La2Ag15In2 (R-3m)
functional: r²SCAN
V/N: 20.3 Å³ per atom

CuMgPtO4 (Imma, orthorhombic)
functional: r²SCAN+U
V/N: 11.1 Å³ per atom

LaNi0.75Fe0.25O3 (R-3c, rhombohedral), disordered solid solution
functional: r²SCAN+U
remark: One of its two starts of the spins gave no result, and may have been far lower, so its energies are only upper limits
V/N: 11.6 Å³ per atom

Y4InSi (P21/m, monoclinic)
functional: r²SCAN
V/N: 27.4 Å³ per atom

BaCa2SiO5 (P-42m, tetragonal)
functional: r²SCAN+D4
V/N: 15.1 Å³ per atom

Au(H5O2)(NO3)4·H2O (C2/c, monoclinic)
functional: r²SCAN+rVV10
V/N: 9.9 Å³ per atom

Ti3FeCo4 (P4/mmm, tetragonal)
functional: r²SCAN
V/N: 12.9 Å³ per atom

tin diselenide (SnSe2) (R-3m, rhombohedral)
functional: HSE06+D3(BJ)
V/N: 25.1 Å³ per atom
experiment: SnSe2 (P-3m1): volume 25.73 Å³/atom (diffraction)